Calculated properties

YBS₃ (No. 33) by DD-RSH-CAM with spin-orbit coupling → computed excess of the least direct gap over the band gap by DD-RSH-CAM 0.06 eV
frohbergite (iron ditelluride) by PET-OMat-S (machine-learned potential) → volume 21.3 Å³/atom; vs measured: volume 21.44 Å³/atom (diffraction)
CsP (P212121) by r²SCAN+rVV10 → density 4.00 g/cm³, energy above competing phases 14 meV/atom, cohesive energy 2.74 eV/atom
cubic strontium difluoride (No. 225), P = 3 GPa by HSE06@PBE → computed band gap 9.35 eV
Gd₂AsTe (No. 141) by DFT (r2SCAN) → density 7.71 g/cm³, cohesive energy 4.97 eV/atom, states at Fermi level 0.41 per eV per atom
Tl2PtCl6 (Fm-3m), temperature: 600, doping: 21 by a constant relaxation time in r²SCAN with spin-orbit coupling → Seebeck coefficient with 10²¹ electrons per cm³ at 600 K from the bands alone -79 μV/K, Seebeck coefficient with 10²¹ holes per cm³ at 600 K from the bands alone 197 μV/K
FeMnY₂O₆ (No. 157) by r²SCAN+U → spin polarisation of a current along its best direction 0.0 %, largest altermagnetic splitting 0.00 eV, mean altermagnetic splitting 0.000 eV
LaGa2 (P6/mmm) by LDA (VWN) → density of states within about 0.2 eV of the Fermi level 0.567 states/eV per atom, mean Fermi velocity 4.498 10⁵ m/s